Computed values

- MoTe2 (P-6m2): HSE calculated band gap 1.27 eV; vs experimental value: MoTe2 (2H, P63/mmc): band gap 0.88 eV (300 K, infrared measurement at ambient conditions)
- GeV2O4 (Fd-3m): r²SCAN+U largest atomic moment 2.16 μB, magnetisation 0.00 T, lead of parallel spins over the best other order -277 meV per magnetic atom